Q: What does r²SCAN+rVV10 give for orthorhombic BaAl2Se2S2 (space group Cccm, #66)?
A: The hole effective mass along c is 0.41 m0, the mh* along a is 1.5 m0 and the m*h,b is 8.8 m0.

Task: estimate the r²SCAN result for Ca2YCu (space group P4mm).
Answer: E_f 0.0 eV per atom

Q: What does r²SCAN give for tetragonal Na2MgGeSe4 (space group I-42m, #121)?
A: The absolute value of the nuclear quadrupole coupling constant of magnesium is 4.71 MHz, the max. NQR freq. (Mg) is 1.41 MHz, the principal EFG component Vzz at the Ge site is -0.84 ×10²¹ V/m², the asymmetry parameter η of the Ge EFG tensor is 0.00, the absolute value of the nuclear quadrupole coupling constant of germanium is 4.00 MHz and the max. NQR freq. (Ge) is 0.666 MHz.

Task: estimate the HSE06 with spin–orbit coupling result for tetragonal AgSnSeF (space group P4/nmm, #129).
Answer: intrinsic Seebeck coefficient at 900 K -152 μV/K

Q: What does vdW-DF3-opt2 give for a (10-10) slab of trigonal Cs3ClBr2 (space group P-3m1, #164) (13.0 Å thick layer)?
A: The valence band maximum below the vacuum level is 5.0 eV.

Q: What does r²SCAN with spin–orbit coupling give for free holes in orthorhombic boron thiophosphate (space group I222, #23)?
A: The maximum power factor per unit relaxation time (PF/τ) at 300 K is 14 ×10¹⁰ W/(m K² s), the maximum power factor per unit relaxation time (PF/τ) at 600 K is 29 ×10¹⁰ W/(m K² s) and the maximum power factor per unit relaxation time (PF/τ) at 900 K is 40 ×10¹⁰ W/(m K² s).

Task: estimate the HSE result for monoclinic ordered Na0.5Li0.5NO3 (space group C2/c, #15).
Answer: theoretical direct band gap 5.02 eV and theoretical band-gap energy (incl. SOC) 5.01 eV

Task: estimate the MS-B86bl result for monoclinic ordered TiS0.5Se0.5Te (space group Pm, #6) (remark: doubtful: it includes the strain energy of another functional's geometry).
Answer: E_f -1.0 eV per atom

Q: What does r²SCAN give for triclinic Ba7Sr16MgFe16N32 (space group P1, #1)?
A: The maximum local magnetic moment is 1.78 Bohr magnetons and the magnetisation μ0M is 0.00 T.

Task: estimate the GGA-PBEsol result for trigonal BaMgBiH (space group P3m1, #156).
Answer: lowest Γ-point phonon frequency excluding acoustic modes (imaginary reported as negative) 76.61 1/cm, average ε∞ 10.66 and long-wavelength refractive index n∞ averaged over polarisation directions 3.265

Q: What does r²SCAN+rVV10 give for orthorhombic Ba2LaSnS5 (space group Cmc21, #36)?
A: The DOS at the Fermi level is 0.055 per eV per atom.

Task: estimate the HSE result for manganese metagermanate ilmenite.
Answer: magnitude of the largest Mn magnetic moment within atomic spheres 4.17 Bohr magnetons
As measured, it has an ordered moment of 4.6 μB (for Mn, at 4.2 K, by neutron diffraction, on a powder).

Task: estimate the r²SCAN result for monoclinic Ti4RhPt3 (space group Pm, #6).
Answer: principal EFG component Vzz at the Rh site 4.05 ×10²¹ V/m² and asymmetry parameter η of the Rh EFG tensor 0.54

Task: estimate the r²SCAN result for BaSr3Ca2 (space group Cmcm).
Answer: volume per atom 53 Å³/atom

Task: estimate the r²SCAN result for tetragonal TiSnSe (space group P4/nmm, #129).
Answer: ħω_p 2.90 eV, √⟨v_F²⟩ 4.28 ×10⁵ m/s, bulk resistivity × electron mean free path 31.7 ×10⁻¹⁶ Ω m², lowest Drude plasma frequency 0.64 eV, largest principal plasma frequency 3.52 eV and ρ0λ along the best axis 21.8 ×10⁻¹⁶ Ω m²

Q: What does r²SCAN give for hexagonal V4ZnAlN2 (space group P-6m2, #187)?
A: The resistivity × MFP, worst axis is 175 ×10⁻¹⁶ Ω m².